Calculated properties

| formula | symmetry | case | experimental value | functional | volume per atom [Å³/atom] |
|---|---|---|---|---|---|
| trigonal GeSn2 | P3m1 | - | - | GGA-PBEsol | 31 |
| orthorhombic LiMgP | Pnma | - | - | r²SCAN | 18 |
| monoclinic BaTeSe3 | P21/m | - | - | r²SCAN+rVV10 | 32 |
| triclinic C12H11NO2 | P-1 | - | volume 9.49 Å³/atom (293 K, diffraction) | r²SCAN+rVV10 | 9 |
| trigonal Rh2Ga2Ge | P-3m1 | - | - | r²SCAN | 16 |
| Sc3Ni2Zn9 | Immm | - | - | r²SCAN | 15 |
| triclinic BaZn2(BO3)2 | P-1 | - | BaZn2(BO3)2 (P212121): volume 12.63 Å³/atom (diffraction) | r²SCAN | 13 |
| trigonal BaScAu2Ga2 | P-3m1 | - | - | r²SCAN+SOC | 23 |
| Ta2NbMo3 | P4/mmm | - | - | PET-OMat-S (machine-learned potential) | 17 |
| B2 TiRu | Pm-3m | uniaxial [111] strain of -1% | unstrained TiRu (Pm-3m): volume 14.47 Å³/atom (diffraction) | SevenNet-l3i5 (machine-learned potential) | 15 |
| orthorhombic Ba4Au2BiP | Pmmm | - | - | r²SCAN | 33 |
| orthorhombic Ni2O(BO3) | Pnma | - | - | r²SCAN+U | 9 |